Calculations on NbAg3S4 [P-43m] with r²SCAN+rVV10 (remark: without LO-TO splitting) yield a highest zone-center phonon of 386 cm⁻¹.
With r²SCAN+rVV10, we obtain for the Zn3TeSe2 (3 3 -1) surface [Cc] (outermost layer Zn, subsurface Zn2TeSe2, from the bulk band edges) a surface electron affinity of 3.92 eV.
With r2SCAN, we obtain for Au7Pd2Mg2 [Immm] a states at Fermi level with spin-orbit coupling of 0.25 per eV per atom.
With r2SCAN, we obtain for BiInPd2Ti2 [I-42d] a hole mass (in the ab plane) of 1.4 m_e and a hole mass (along c) of 1.4 m_e.
With PET-OMat, Reuss's bound at 300 K, on a structure that the potential relaxed and DFT didn't, we obtain for Ni [Fm-3m] a bulk modulus of 192 GPa. When it is measured, the bulk modulus is 180 GPa (fcc, approximate value).
With r²SCAN+rVV10, we obtain for BiUTe [P4/nmm] a magnetic moment of 0.97 μB per atom. Experimentally, it has a saturation moment per atom of 0.7333 μB (single crystal, along c, 2 K, VSM magnetisation against field).
With r2SCAN, we obtain for Sn5AgMg6 [Cmmm] an interband ε2 (3 eV) of 11 and an interband ε2 (5 eV) of 2.4.
With r2SCAN, we obtain for ZnFe3 [Cmmm] a permittivity at 633 nm (ε1) of -5.9 and a permittivity at 633 nm (ε2) of 24.
With r2SCAN, we obtain for La3NS3 [Pnma] a rms displacement along one axis at 298 K (La) of 0.087 Å, a rms displacement along one axis at 298 K (N) of 0.091 Å and a rms displacement along one axis at 298 K (S) of 0.099 Å.
With r²SCAN+rVV10, we obtain for the Ag(110)/1L MoSe2 junction a unrelaxed work of separation of 0.782 J/m², a spacing of 2.586 Å and a work function of the contact of 4.149 eV.
Calculations on Au2PdBa6 [P21/c] with r2SCAN yield a states at the Fermi level per eV per atom of its element (Ba 5d) of 0.91, a states at the Fermi level per eV per atom of its element (Pd 4d) of 0.055 and a states at the Fermi level per eV per atom of its element (Au 5d) of 0.030.
With LDA (VWN), we obtain for VS2 [P63/mmc] (same cell size and shape as NbS2) a magnetic moment of 0.20 μB per atom.
With r²SCAN+rVV10, we obtain for SbAt3Cl8 [P-1] a formation energy of -0.64 eV per atom.
Calculations on Cd2KCl5 [Cmcm] with r²SCAN+rVV10 yield a nearest neighbours (Cd–Cl) of 2.56 Å and a nearest neighbours (K–Cl) of 3.16 Å.
With r²SCAN with HSE06 band edges, we obtain for antisite N on the O sublattice in Ba4B2ON4 [Cmce] (remark: further charges may be stable) a zero phonon line (electron capture at charge 0) of 2.22 eV, a relaxation energy (electron capture at charge 0) of 0.67 eV, a mean phonon energy (electron capture at charge 0) of 34 meV, a lower bound on the Huang Rhys factor (electron capture at charge 0) of 19.4, a classical barrier to nonradiative capture (electron capture at charge 0) of 0.90 eV and an emission peak if radiative (electron capture at charge 0) of 1.55 eV.
Calculations on Co substituting for Cu in wurtzite-stannite HgCu2SiS4 with r²SCAN, against HSE06's band edges yield a defect's donor level, below the conduction-band bottom of 0.51 eV, a defect's deepest level, from the nearer band edge of 0.51 eV, a peak of the defect's emission of 0.90 eV and a defect's classical barrier to capture of 0.94 eV.